Calculations on anatase-type ZrO2 (I41/amd) (+2.4% biaxial strain in the (110) plane, other dimensions held) with HSE06+BSE yield a binding energy of the lowest direct exciton of 0.549 eV, an energy of the lowest bright exciton of 5.041 eV and a refractive index at 589 nm with excitons of 2.159. Experiment gives unstrained ZrO2 (phase not stated) a refractive index of 2.1 (at 633 nm).
With HSE06+BSE, we obtain for LuAlTa₂O₈ (Imm2) (remark: doubtful) a binding energy of the lowest direct exciton of 0.489 eV and a refractive index at 589 nm with excitons of 2.243.
With G0W0+BSE, we obtain for hexagonal lanthanum oxide (+1.2% shear strain between [0001] and [11-20]) (remark: doubtful) a binding energy of the lowest direct exciton of 0.531 eV and a refractive index at 589 nm with excitons of 2.174. As measured, unstrained La2O3 (P-3m1) has a refractive index of 1.89 (at 2000 nm).
Calculations on BaB₂GeO₆ (R3̄) with HSE06+BSE yield a binding energy of the lowest direct exciton of 1.039 eV and a refractive index at 589 nm with excitons of 1.855.
Calculations on SO2 (Aea2) with G0W0+BSE yield a binding energy of the lowest direct exciton of 4.111 eV, an energy of the lowest bright exciton of 3.535 eV and a refractive index at 589 nm with excitons of 1.516. Measurements on SO2 (Aea2) find a refractive index of 1.48 (film, at 670 nm, 85 K, two-angle laser interferometry).
With HSE06+BSE, we obtain for wolframite-type GaTaO4 (P2/c) (+2% biaxial strain in the (010) plane, other dimensions held) a binding energy of the lowest direct exciton of 0.524 eV and a refractive index at 589 nm with excitons of 2.281.
Calculations on AgCN (R3m) with G0W0+BSE yield a binding energy of the lowest direct exciton of 1.162 eV, an energy of the lowest bright exciton of 5.134 eV and a refractive index at 589 nm with excitons of 1.814. In the lab, it shows a refractive index of 1.94 (trigonal, at 589 nm, along c).
Calculations on SrB2O4 (Cccm) with HSE06+BSE yield a binding energy of the lowest direct exciton of 0.902 eV, a reflectance at 589 nm of 7.104 % and a refractive index at 589 nm of 1.727. In the lab, SrB2O4 (Pbcn) shows a refractive index of 1.66 (powder, at 589 nm, greatest principal value, grain immersion).
Calculations on SrBi₂In₂O₇ (R32) with HSE06+BSE yield a binding energy of the lowest direct exciton of 0.919 eV, an energy of the lowest bright exciton of 3.333 eV and a refractive index at 589 nm with excitons of 2.173.
With HSE06+BSE, we obtain for LiTlZrF6 (P312) a binding energy of the lowest direct exciton of 2.027 eV, an energy of the lowest bright exciton of 5.022 eV and a refractive index at 589 nm with excitons of 1.697.
Calculations on SrNbNO₂ (P4mm) (on the lattice of BaNbNO2) with HSE06+BSE yield a binding energy of the lowest direct exciton of 0.364 eV and a refractive index at 589 nm with excitons of 2.327.
Calculations on BaSiCl₆ (Fm3̄m) with HSE06+BSE yield a binding energy of the lowest direct exciton of 1.922 eV and an energy of the lowest bright exciton of 3.323 eV.
With G0W0+BSE, we obtain for CuBC4N4 (P-43m) (-1.6% biaxial strain in the (001) plane) a binding energy of the lowest direct exciton of 1.542 eV, an energy of the lowest bright exciton of 3.791 eV and a refractive index at 589 nm with excitons of 1.915.
With HSE06+BSE, we obtain for CsInI₂ (C2/c) a binding energy of the lowest direct exciton of 0.637 eV.
With HSE06+BSE, we obtain for HfMo2O8 (P-3m1) (-2.4% biaxial strain in the (0001) plane) a binding energy of the lowest direct exciton of 1.393 eV, an energy of the lowest bright exciton of 3.632 eV and a refractive index at 589 nm with excitons of 2.039.
With HSE06+BSE, we obtain for Ca₂AuO₂Cl (R3̄m) (+2% biaxial strain in the (0001) plane) a binding energy of the lowest direct exciton of 0.748 eV, an energy of the lowest bright exciton of 3.411 eV and a refractive index at 589 nm with excitons of 2.175.